Calculations on YbFe4Cm3O12 (space group Pm) with r2SCAN+U yield a volume of 11.7 Å³ per atom.
Calculations on rock-salt GaN (space group Fm-3m) with HSE06+D3 yield a volume of 9.1 Å³ per atom. As measured, GaN (P63mc) has a volume of 11.52 Å³/atom (diffraction).